Calculated properties

triclinic FeLaN3 (space group P-1, no. 2)
functional: r²SCAN
B0: 112 GPa

amorphous Si55Zr25Ti20 oxide
functional: r2SCAN+rVV10
remark: a learned potential made the glass
harmonic vibrational heat capacity per unit mass at 100 K: 0.229 J/(g K)
harmonic vibrational heat capacity per unit mass at 150 K: 0.358 J/(g K)
harmonic vibrational heat capacity per unit mass at 200 K: 0.463 J/(g K)
harmonic vibrational heat capacity per unit mass at 250 K: 0.548 J/(g K)
harmonic vibrational heat capacity per unit mass at 300 K: 0.615 J/(g K)
harmonic vibrational heat capacity per unit mass at 400 K: 0.712 J/(g K)

MgBeO2 (space group I-42d), (110) surface
functional: r2SCAN+rVV10
surface ionisation energy: 6.1 eV

hexagonal Nb3S4 (space group P63/m, no. 176), K_Nb, 1 in every 12 substituted
functional: r²SCAN
a-axis lattice constant: 9.668 Å
unit cell dimension c: 3.453 Å
mean dopant-site bond length (CN = 8): 3.012 Å
change in average atomic volume: 6.904 %

β-Mg2P2O7 (space group C2/m, no. 12)
functional: GGA-PBEsol
B0: 126 GPa

tetragonal GaP (space group P42/mnm, no. 136), 300 K
functional: r²SCAN
κL ∥ a (within one 100 nm grain): 12 W/mK
single-grain lattice thermal conductivity κl (b axis, 100 nm grain): 12 W/mK
lattice thermal conductivity κL of an individual 100 nm crystallite along the c axis: 18 W/mK

rhombohedral NaCl3 (space group R-3m, no. 166), under uniaxial strain of -1% in the [1-100] direction
functional: DSH
calculated direct gap Eg,dir: 5.521 eV

orthorhombic RhZnMgO4 (space group Imma, no. 74)
functional: PBEsol+U
remark: without LO-TO splitting
top zone-centre optical mode: 646 cm^-1

monoclinic PdAgF3 (space group P21/m, no. 11)
functional: r2SCAN shifted to the HSE06 gap
long-wavelength refractive index: 2.00
ion-clamped dielectric constant: 4.01
refractive index n (λ = 589 nm): 2.11
zero-frequency electronic birefringence Δn(0): 0.172
birefringence (λ = 589 nm): 0.221
photon energy hν at the 1 per micron onset of direct absorption: 2.74 eV

orthorhombic GaZn2Rh6Hf3 (space group Immm, no. 71)
functional: MACE-MPA-0 (machine-learned potential)
remark: without LO-TO splitting
top zone-centre optical mode: 202 cm^-1

monoclinic Co2YLa2 (space group C2/c, no. 15)
functional: r²SCAN
cell volume per atom: 25 Å^3/atom

cubic CoY3Ca (space group Pm-3m, no. 221)
functional: r²SCAN
imaginary dielectric function ε2 (interband only) at 0.5 eV: 49
imaginary dielectric function ε2 (interband only) at 0.75 eV: 30
imaginary dielectric function ε2 (interband only) at 1 eV: 24
imaginary dielectric function ε2 (interband only) at 1.25 eV: 21
imaginary dielectric function ε2 (interband only) at 1.5 eV: 22
imaginary dielectric function ε2 (interband only) at 2 eV: 16

rhombohedral Ru4Hf3Sb (space group R-3m, no. 166)
functional: r²SCAN
Vzz(Sb): -0.86 ×10²¹ V/m²
η of the EFG at Sb: 0.00
Sb quadrupolar coupling constant CQ (absolute value): 11.3 MHz
highest zero-field quadrupole resonance frequency of the Sb nuclei: 3.39 MHz

tetragonal Sn2MgSc (space group P4/mmm, no. 123)
functional: r²SCAN
heat of formation: -0.4 eV atom⁻¹

C18H14N4O3 (space group P-1)
functional: r2SCAN+rVV10
closest H–O contact distance: 0.99 Å
closest C–H contact distance: 1.08 Å
closest C–N contact distance: 1.16 Å
closest O–N contact distance: 1.30 Å
closest C–O contact distance: 1.35 Å
smallest carbon–carbon separation d_min: 1.37 Å

C4H5N3O4S (space group P21/c)
functional: r2SCAN+rVV10 shifted to the HSE06 gap
index of refraction at 589 nm along a principal axis tilted 23° from a: 1.55
refractive index nb at 589 nm: 1.85
index of refraction at 589 nm for light polarized 17° from the c-axis: 1.92

rhombohedral Al4HgAs4S (space group R3m, no. 160)
functional: GGA-PBEsol
lowest optical-branch frequency at the BZ center (negative for an imaginary mode): 27.48 cm^-1

triclinic K2ZnSbS4H (space group P-1, no. 2), electron transport
functional: r2SCAN + spin-orbit coupling
absolute Seebeck coefficient S(T = 300 K) at doping level N = 1e+18 cm⁻³: -550 uV/K
absolute Seebeck coefficient S(T = 300 K) at doping level N = 1e+19 cm⁻³: -356 uV/K
absolute Seebeck coefficient S(T = 300 K) at doping level N = 1e+20 cm⁻³: -192 uV/K
absolute Seebeck coefficient S(T = 300 K) at doping level N = 1e+21 cm⁻³: -64 uV/K

cubic Nb3CrSr4O12 (space group Im-3m, no. 229)
functional: r2SCAN+U
Fermi-level DOS projected onto Sr 4d orbitals (per eV per Sr atom): 0.026
Fermi-level DOS projected onto Cr 3d orbitals (per eV per Cr atom): 0.082
Fermi-level DOS projected onto Nb 4d orbitals (per eV per Nb atom): 0.91
Fermi-level DOS projected onto O 2p orbitals (per eV per O atom): 0.059

hexagonal Rh3Zr3Mg2 (space group P63/mcm, no. 193)
functional: r²SCAN
Zr 4d orbital occupancy per atom: 3.0
occupied Zr 4d band centre relative to EF: -2.27 eV
Rh 4d orbital occupancy per atom: 8.5
occupied Rh 4d band centre relative to EF: -2.82 eV

tetragonal Pt4LaCa3 (space group P4/mmm, no. 123)
functional: r²SCAN
remark: metallic, and in good metals electrons carry most of the heat
B/G: 2.62
longitudinal sound velocity vL: 3.51 km s⁻¹
vt: 1.77 km s⁻¹
average elastic wave velocity vm: 1.98 km s⁻¹
ΘD: 211 K
amorphous limit of the lattice thermal conductivity: 0.50 W/mK

trigonal Mo2ZrO8 (space group P-3m1, no. 164)
functional: AK13
hole effective mass (harmonic mean over directions): 5.215 mₑ

cubic W3TiN4 (space group Pm-3m, no. 221)
functional: r²SCAN
ρ: 13.64 g/cm³
E_coh: 6.28 eV atom⁻¹
density of states at the Fermi energy: 0.58 per eV per atom

FeB-type ZrSi
functional: rev-vdW-DF2
a-axis lattice constant: 7.000 Å
length of lattice vector b: 3.789 Å
unit cell dimension c: 5.309 Å
observed: a = 6.968, b = 3.778, c = 5.291 Å (diffraction, on the paper's own axes)

VSi-terminated A15-type V3Si(001) covered by Al(001)
functional: r2SCAN+rVV10
remark: this method failed its lab check
interface separation energy: 3.15 J/m^2
adhesion work (no more than twice the surface energy of the metal): 2.39 J/m^2
contact angle (CA): 0 °

triclinic Ag8GeTe6 (space group P1, no. 1)
functional: r2SCAN+rVV10
m*_DOS (electrons): 0.43 mₑ
effective density of states at the conduction band edge at 300 K: 7e+18 per cm³
energy distance from the lowest conduction band to the next: 0.42 eV
mh*: 0.36 mₑ
valence band DOS mass: 0.64 mₑ
NV (300 K): 1.3e+19 per cm³

PbZrO3 (space group Imma)
functional: r²SCAN
remark: has imaginary modes
most negative phonon frequency: -67 cm^-1
largest phonon frequency in the Brillouin zone: 776 cm^-1

Y2PdPt (space group Pmn21)
functional: r²SCAN
unscreened plasma frequency: 3.64 eV
rms Fermi velocity ⟨v_F²⟩^(1/2): 4.27 ×10⁵ m/s
ρλ: 16.7 ×10⁻¹⁶ Ω m²
minimum unscreened plasma frequency: 3.03 eV
maximum plasma energy ħω_p: 4.06 eV
resistivity–mean free path product along the best axis: 13.7 ×10⁻¹⁶ Ω m²

orthorhombic Ge2ON2 (space group Pnma, no. 62)
functional: r²SCAN
ρ: 4.71 g/cm³
energy relative to competing phases: 518 meV atom⁻¹
E_coh: 4.18 eV atom⁻¹

rhombohedral SnZrSe2 (space group R-3m, no. 166)
functional: r2SCAN+rVV10
imaginary dielectric function ε2 (interband only) at 3 eV: 5.2
imaginary dielectric function ε2 (interband only) at 5 eV: 9.8

B2AsP (space group P-4m2), 2 + 2 superlattice
functional: r²SCAN
ρ: 4.185 g/cm³
average nearest-neighbour interatomic distance: 2.007 Å
a-axis lattice constant: 3.294 Å
unit cell dimension c: 9.326 Å
P–neighbour distance averaged over the 4 closest atoms: 1.989 Å
As–neighbour distance averaged over the 4 closest atoms: 2.048 Å

β-ZnP2O6
functional: r²SCAN
cell volume per atom: 13 Å^3/atom
observed: volume 13.17 Å³/atom (293 K, diffraction)